DFT results

Crystal, Symmetry, System, Method, Result, measured
SnB3, R-3m, -, DFT (PBEsol), lowest optical phonon at the zone centre (negative if imaginary) 137.2 cm⁻¹; resistivity from phonons at 300 K (in the basal plane) 21.16 μΩ cm; resistivity from phonons at 300 K (along c) 8.107 μΩ cm; electron-phonon coupling constant λ 0.525; electrons' mean free path at 300 K 12.40 nm, -
HfPtSi, F-43m, -, vdW-DF-C09, lowest optical phonon at the zone centre (negative if imaginary) 186.7 cm⁻¹, -
NaO3Cl, P213, -, DFT (PBEsol), lowest optical phonon at the zone centre (negative if imaginary) 69.43 cm⁻¹; mean electronic relative permittivity 2.428; long-wavelength refractive index (mean over directions) 1.558; birefringence (extraordinary less ordinary index) 0.000, "electronic permittivity 2.26 (square of refractive index, labelled sodium D line), refractive index 1.513 (at 656.3 nm, 298 K)"
ordered W0.5Mo0.5O3, P4mm, -, DFT (PBE), lowest optical phonon at the zone centre (negative if imaginary) -736.6 cm⁻¹, -
Ca2ZnP2, I4/mmm, -, DFT (PBEsol), lowest optical phonon at the zone centre (negative if imaginary) 63.90 cm⁻¹, -
LaAl6, Pm-3m, -, DFT (PBEsol), lowest optical phonon at the zone centre (negative if imaginary) -98.94 cm⁻¹, -
WC-type niobium nitride, -, +2% biaxial strain in the (11-20) plane, r2SCAN meta-GGA, lowest optical phonon at the zone centre (negative if imaginary) 483.7 cm⁻¹, -
IrCu, P-6m2, -, RPBE, lowest optical phonon at the zone centre (negative if imaginary) 91.88 cm⁻¹, -
hcp yttrium, P63/mmc, -, MEAM (force field), lowest optical phonon at the zone centre (negative if imaginary) 97.86 cm⁻¹, -
Li2CAs2, I4/mmm, -, DFT-LDA, lowest optical phonon at the zone centre (negative if imaginary) 37.35 cm⁻¹, -
BaCu2Se2, I4/mmm, -0.5% biaxial strain in the (001) plane, DFT (PBEsol), lowest optical phonon at the zone centre (negative if imaginary) 55.38 cm⁻¹, -
VZrTi2N4, P4/mmm, -, PET-OMat-S (machine-learned potential), lowest optical phonon at the zone centre (negative if imaginary) 118.4 cm⁻¹, -
magnesium aluminate spinel, -, at 4.5 GPa, DFT (PBEsol), lowest optical phonon at the zone centre (negative if imaginary) 254.8 cm⁻¹; mean lattice thermal conductivity at 300 K 39.55 W/(m K); mean lattice thermal conductivity at 300 K with a single isotope of each element 40.07 W/(m K), "MgAl2O4 (spinel, Fd-3m) at ambient pressure: thermal conductivity 15.1 W/(m K) (ceramic)"
In2GaAs2Sb, I-4m2, -, DFT (PBEsol), lowest optical phonon at the zone centre (negative if imaginary) 37.21 cm⁻¹, -
ordered Hf0.25Zr0.25Ti0.5N, P4mm, -, SevenNet-0 (machine-learned potential), lowest optical phonon at the zone centre (negative if imaginary) 98.94 cm⁻¹, -
half-Heusler titanium cobalt antimonide, -, at 2 GPa, DFT (PBEsol), lowest optical phonon at the zone centre (negative if imaginary) 243.3 cm⁻¹; mean lattice thermal conductivity at 300 K 26.57 W/(m K); mean lattice thermal conductivity at 300 K with a single isotope of each element 27.20 W/(m K), "TiCoSb (F-43m) at ambient pressure: thermal conductivity 24 W/(m K) (polycrystal, 300 K, measured total)"